| compound | cell volume, experimental |
|---|---|
| BiF5 (I4/m, 12 atoms per cell, diffraction) | 183.2 Å³, or 15.26 Å³ per atom |
| MnPH7CNO5 (P1, 32 atoms per cell, 294 K, diffraction) | 271.3 Å³, or 8.48 Å³ per atom |
| C4H2BS3 (P21/c, Z = 4, 173 K, diffraction) | 600.6 Å³, or 15.02 Å³ per atom |
| Np3Se4 (I-43d, 28 atoms per cell, diffraction) | 687.6 Å³, or 24.56 Å³ per atom |
| Rb3NaV4H2O13 (Pnma, 92 atoms per cell, 150 K, diffraction) | 1466 Å³, or 15.94 Å³ per atom |
| Mg13Au41 (P63/mcm, 108 atoms per cell, diffraction) | 1822 Å³, or 16.87 Å³ per atom |
| SmAg2Ge2 (I4/mmm, Z = 2, single crystal, 295 K, single-crystal X-ray diffraction) | 197.9 Å³, or 19.79 Å³ per atom |
| SmPtMg (P-62m, 9 atoms per cell, X-ray diffraction) | 196.4 Å³, or 21.82 Å³ per atom |
| AlN (wurtzite, P63mc, Z = 2, 298 K) | 41.72 Å³, or 10.43 Å³ per atom |
| EuAgSb (P63/mmc, Z = 2, diffraction) | 162.2 Å³, or 27.03 Å³ per atom |
| Cs3Sb (Fm-3m, 16 atoms per cell, powder) | 760.5 Å³, or 47.53 Å³ per atom |
| ThGe (Fm-3m, Z = 4, diffraction) | 221 Å³, or 27.63 Å³ per atom |